[measured] BaHI (P4/nmm, 6 atoms per cell, diffraction): cell volume V = 183.4 Å³, or 30.56 Å³ per atom
[measured] Ti2Ni (f.c.c., Fe3W3C type, Fd-3m, Z = 32): cell volume V = 1456 Å³, or 15.16 Å³ per atom
[measured] ZnS (cubic, F-43m, 8 atoms per cell): cell volume V = 158.3 Å³, or 19.78 Å³ per atom
[measured] SrYCuS3 (Pnma, 24 atoms per cell, single crystal, single-crystal XRD): cell volume V = 519.1 Å³, or 21.63 Å³ per atom
[measured] Lu2CuTe2S2O14 (P-1, Z = 1, 298 K, diffraction): cell volume V = 293.8 Å³, or 13.99 Å³ per atom
[measured] Ir (fcc, Fm-3m, 4 atoms per cell, synchrotron powder XRD): cell volume V = 56.49 Å³, or 14.12 Å³ per atom
[measured] Rb2VAgSe4 (Fddd, Z = 8, diffraction): cell volume V = 1965 Å³, or 30.71 Å³ per atom
[measured] GdSi (Pnma, 8 atoms per cell, diffraction): cell volume V = 177 Å³, or 22.12 Å³ per atom